Computed values

[PET-OMAD-S (machine-learned potential)] B20 CoSi (remark: without LO-TO splitting): top zone-centre optical mode = 435 cm-1 [expt.: highest zone-centre phonon = 420 cm⁻¹ (single crystal, infrared reflectivity)]